Pb(XeF₂)₃(PF₆)₂ in C2/m, No. 12 / HSE06 / calculated energy band gap: 4.40 eV
zinc-blende beryllium monosulfide in F4̄3m, No. 216 / PBEsol / calculated energy band gap: 2.92 eV [expt.: band gap = 5.5 eV]
silver monoxide in P4₂/mmc, No. 131 / r2SCAN+D4 / calculated energy band gap: 0.00 eV [expt.: AgO (monoclinic, P21/c): band gap = 0.7 eV]
Cs₂AgSbSe₄ in P1̄, No. 2 / HSE06 / calculated energy band gap: 1.78 eV
SrPd₂In in Pmmn, No. 59 / r²SCAN / calculated energy band gap: 0.00 eV
AgAl2 in P3m1 / r²SCAN / calculated energy band gap: 0.00 eV
Ta₂Co₃Rh₃ in Pmmm, No. 47 / r²SCAN / calculated energy band gap: 0.00 eV
Pb₇SnS₆Se₂ in P2/m, No. 10 / TM (remark: doubtful: the gap is so narrow that the bands may be crossed or inverted) / calculated energy band gap: 0.13 eV
Sc₆Sn₂N(111) surface in Fm3̄m, No. 225, t_film = 5.1 Å / HSE12 / calculated energy band gap: 0.00 eV
GaSnNbO₆ in Pna2₁, No. 33 / HSE06 / calculated energy band gap: 4.72 eV
C15 NbCr₂ in Fd3̄m, No. 227 / HSE06 / calculated energy band gap: 0.00 eV
BaZrN₂ in P4/nmm, No. 129, +1.5% axial strain in the [001] direction / HSE06 / calculated energy band gap: 2.15 eV [expt.: unstrained BaZrN2 (P4/nmm): band gap = 1.97 eV (polycrystal, optical absorption edge)]
Na₄Li₄HfSnO₈ in P1̄, No. 2 / PBEsol / calculated energy band gap: 2.55 eV
Mn₂FeZn in Pmm2, No. 25 / r²SCAN / calculated energy band gap: 0.00 eV
PbPu₂Cl₈ in C2/m, No. 12 / r2SCAN+rVV10 / calculated energy band gap: 0.99 eV
KTbTe₄ in P4/nbm, No. 125 / HSE06 (remark: 4f levels left out) / calculated energy band gap: 0.66 eV
Nb₄MoS₁₀ in R3m, No. 160 / HSE06 / calculated energy band gap: 0.00 eV
La2InGa in Fm-3m / N12-SX / calculated energy band gap: 0.00 eV
C₂₂H₁₈O₈ in P1̄, No. 2 / HSE06 / calculated energy band gap: 3.57 eV
Y5MgAu6 in Immm / r²SCAN / calculated energy band gap: 0.00 eV
USb₂O₆ in C2/m, No. 12 / HSE06 / calculated energy band gap: 2.63 eV
Rb₂FeF₅ in P4/mmm, No. 123 / HSE06 / calculated energy band gap: 4.88 eV
Rb₃Ti₃O(PO₄)₃(P₂O₇) in Pca2₁, No. 29 / LDA / calculated energy band gap: 2.85 eV [expt.: band gap = 3.54 eV (orthorhombic, UV-Vis diffuse reflectance)]
RbLi₂AcBr₆ in R3̄, No. 148 / HSE06 / calculated energy band gap: 5.78 eV
In₁₀SnS₁₄ in Pm, No. 6 / HSE06 / calculated energy band gap: 1.59 eV
ZrAuAg in I4mm, No. 107 / HSE06 / calculated energy band gap: 0.00 eV
B₄P₃Sb in Amm2, No. 38 / HSE06 / calculated energy band gap: 1.06 eV
Ir2O2F3 in C2/c, (110) surface, 8.7 Å film / PBEsol / calculated energy band gap: 0.00 eV
K8Ni3H12Br2 in Pm-3m / HSE06 / calculated energy band gap: 3.59 eV
BeSnP2 in I-42d / GW (G0W0 from r2SCAN) / calculated energy band gap: 1.82 eV
Ba2In2Bi2As in C2/m / r2SCAN+rVV10 / calculated energy band gap: 0.00 eV
Ga16V2O29 in P321 / r2SCAN+rVV10 / calculated energy band gap: 3.43 eV